Simulation summary

According to r2SCAN, ScF3 in Pm-3m has a mass per unit volume of 2.59 g/cm3, an E_compound − E_competing phases of -4220 meV per atom and a cohesive energy of 5.92 eV atom⁻¹. As measured, it has a density of 2.5 g/cm³ and a cohesive energy of 5.86 eV per atom (heats of formation).
According to r2SCAN, Y10PN in P2/m has a unit-cell edge length a of 6.409 angstrom, a unit cell dimension b of 3.642 angstrom, a length of lattice vector c of 15.21 angstrom, a mass per unit volume of 4.417 g/cm3, an average distance from each atom to its closest neighbor of 3.043 angstrom and a β (conventional cell) of 98.55 deg.
At the DD-RSH-CAM level, the point defect Co_i in beta-gallium oxide in C2/m, monoclinic (remark: further charges may be stable) shows a (+3/+2) defect level above the top of the valence band of 2.20 eV, a (+3/+2) defect level below the bottom of the conduction band of 3.53 eV, a (+2/+1) defect level above the top of the valence band of 5.18 eV and a (+2/+1) defect level below the bottom of the conduction band of 0.55 eV.
According to r²SCAN+rVV10, Fd-3m LaPt2(110) on Fd-3m La2Zr2O7(110) (remark: this method failed a lab check: work of separation) has a work of separation W_sep of 1.07 J m-2.
According to r²SCAN+rVV10, Na3Nb2O4 in P-3m1 has an E_f of -2.17 eV atom⁻¹.
According to r²SCAN+rVV10 with HSE06 band edges, R-3m MoB2(01-12) on P63mc GaN(11-20) (remark: this method failed a lab check: a barrier's change between two metals on one substrate) has a ΦBn of 0.622 eV and a ΦBp of 2.58 eV.
According to r2SCAN, tetragonal Zr3Cu4Sn4 in I-42m, tetragonal has a Cu-site Vzz of 0.66 ×10²¹ V/m², an asymmetry parameter η of the Cu EFG tensor of 0.86, a Cu quadrupolar coupling constant CQ (absolute value) of 3.49 MHz and a frequency of the uppermost Cu NQR line of 1.95 MHz.
According to r2SCAN, orthorhombic Sr3Au3Zn8 in Immm, orthorhombic has an average volume per atom of 20.5 Å^3/atom.
According to r²SCAN+rVV10, trigonal ZrTeS in P3m1, trigonal has an electronic DOS at the Fermi energy of 0.044 per eV per atom.
At the r²SCAN+rVV10 level, Ba3Cu2Cd2Sb4 in P-3m1 shows a Cu-site Vzz of 7.90 ×10²¹ V/m², an asymmetry parameter η of the Cu EFG tensor of 0.00, a Cu quadrupolar coupling constant CQ (absolute value) of 42.1 MHz, a frequency of the uppermost Cu NQR line of 21.0 MHz, a Cd-site Vzz of 3.07 ×10²¹ V/m² and an asymmetry parameter η of the Cd EFG tensor of 0.00.
At the r²SCAN+rVV10 level, rhombohedral PtTi3S8 in R-3m, rhombohedral shows a G of 21.1 GPa, a Young's modulus E of 53.3 GPa, a Poisson's ratio ν of 0.26, a mass per unit volume of 4.16 g/cm3, a bulk modulus under hydrostatic loading of 31.0 GPa and an AU of 7.0.
According to r2SCAN, monoclinic Zr3Fe2Ge4 in C2/m, monoclinic has an elastic stiffness constant C44 of 59.5 GPa, an elastic stiffness constant C55 of 72.6 GPa, an elastic stiffness constant C66 of 92.9 GPa, an elastic stiffness constant C15 of 9.6 GPa, an elastic stiffness constant C25 of 6.4 GPa and an elastic stiffness constant C35 of -23.4 GPa.
At the r2SCAN level, LiCdSbF6 in P312 shows a NN Li–F separation of 2.06 angstrom, a NN Cd–F separation of 2.22 angstrom and a NN Sb–F separation of 2.22 angstrom.
According to HSE12s, VRuGe in P-6m2 has an average volume per atom of 13.6 Å^3/atom.
At the r²SCAN with HSE06 band edges level, the point defect Be_B in orthorhombic yttrium metaborate in Ibam, orthorhombic (4b (0.5, 0, 0.25)) (remark: further charges may be stable) shows a FWHM at room temperature of the luminescence from electron capture by a centre of charge 0 of 0.87 eV.
At the r2SCAN level, orthorhombic SmIrGe2 in Immm, orthorhombic shows an elastic stiffness constant C11 of 217 GPa, an elastic stiffness constant C12 of 63.4 GPa, an elastic stiffness constant C13 of 103 GPa, an elastic stiffness constant C22 of 263 GPa, an elastic stiffness constant C23 of 78.6 GPa and an elastic stiffness constant C33 of 203 GPa.
At the r2SCAN level, triclinic Na7Al(CO3)2(HCO3)2F4 in P-1, triclinic shows a m*h (29° off [1−10]) of 28 m₀ and a m*h (16° off [1−1−1]) of 31 m₀.
According to r²SCAN with HSE06 band edges, the point defect N_Si in K-phase YSiO2N in C2/c, monoclinic (8f (0.22, 0.46, 0.12)) (remark: further charges may be stable; By its imaginary polar vibration the perfect crystal would distort at 0 K, and these numbers are for the undistorted form) has a zero-phonon energy for electron capture at a centre of charge +1 of 3.09 eV, a Franck-Condon shift dFC for capture of an electron by a center of charge +1 of 1.51 eV, an average phonon energy ⟨ħω⟩ for electron trapping at a defect of charge +1 of 88 meV, a classical barrier for electron capture by multiphonon emission at a center of charge +1 of 0.42 eV, a PL peak position for radiative electron capture by the +1 charge state of 1.58 eV and a FWHM at room temperature of the luminescence from electron capture by a centre of charge +1 of 0.88 eV.
According to r2SCAN, Al5PAsSb3 in Imm2 (at 1 GPa) (remark: doubtful) has an average electronic part of the relative permittivity of 9.350 and a long-wavelength index of refraction (isotropic average) of 3.058.
According to PBEsol, alpha-Zn2V2O7 in C2/c (+1.5% shear strain between [010] and [100]) has a static εr of 9.9. As measured, unstrained Zn2V2O7 (C2/c) has a static permittivity of 9.67 (polycrystal, microwave dielectric measurement).
According to r²SCAN+rVV10 with HSE06 band edges, a PtSe2/Sb2Te3 van der Waals heterostructure (remark: this method failed a lab check: barrier for holes) has a band offset VBM(Sb2Te3) − VBM(PtSe2) of 0.572 eV.
At the r2SCAN level, hexagonal Y3CuSnS7 in P6_3, hexagonal (absolute temperature 300 K) shows a phonon thermal conductivity in the a direction inside one 100 nm grain of 0.89 W m-1 K-1, a lattice contribution to the thermal conductivity along b within one grain of size 100 nm of 0.89 W m-1 K-1 and an intragranular κ_lat along the c axis (grain size 100 nm) of 1.1 W m-1 K-1.
At the r2SCAN level, a (101)-oriented tetragonal BaCu6As2 surface in P4/mmm, tetragonal (top layer Cu, then Cu and Cu) shows a workfunction of 4.30 eV.
At the r2SCAN level, cubic Lu4NiGa12 in Im-3m, cubic shows an average volume per atom of 17.4 Å^3/atom.
According to r²SCAN+D3(BJ), orthorhombic GeAsSe in Pnna, orthorhombic ((001) biaxial strain, ε = -1.5%) has a lowest q = 0 optical phonon frequency ν_opt (minus sign if imaginary) of 24.66 1/cm.
According to r2SCAN, monoclinic NaNO in P2_1/c, monoclinic has a largest ωLO among the polar modes of 1380 1/cm.
According to HSE06, FrNa2AsS4 in I-42m (+0.75% biaxial strain in the (100) plane) has a calculated minimum direct band gap of 3.343 eV.
According to r2SCAN, rhombohedral Tl6PoO12 in R-3, rhombohedral has a calculated SOC-corrected band gap of 0.00 eV.
According to r²SCAN+rVV10, cadmoselite (cadmium selenide) has an electron DOS effective mass of 0.10 m₀, a NC (300 K) of 8e+17 per cm³, an energy separation to the next conduction band of 1.45 eV, a mh* of 1.1 m₀, a valence band DOS mass of 1.7 m₀ and a VB effective density of states at room temperature of 5.5e+19 per cm³. Experimentally, CdSe (P63mc) has a hole mass of 0.6 m_e (density-of-states).
According to PBEsol, Cs2U2O7 in C2/m (+1.5% biaxial strain in the (001) plane) (remark: without LO-TO splitting) has a highest optical phonon frequency at Γ of 768 1/cm.
According to r2SCAN, HoPd2Ge in Pnma has a reflectivity (450 nm) of 47 %, a reflectivity (550 nm) of 53 %, a reflectivity (633 nm) of 54 % and a reflectivity (650 nm) of 53 %.
At the r²SCAN+U level, monoclinic Ca2MnZrO6 in P2_1/c, monoclinic shows a square root of the per-axis mean-square displacement (MSD) of Ca at 0 K of 0.048 angstrom, a square root of the per-axis mean-square displacement (MSD) of Mn at 0 K of 0.033 angstrom, a square root of the per-axis mean-square displacement (MSD) of Zr at 0 K of 0.032 angstrom and a square root of the per-axis mean-square displacement (MSD) of O at 0 K of 0.056 angstrom.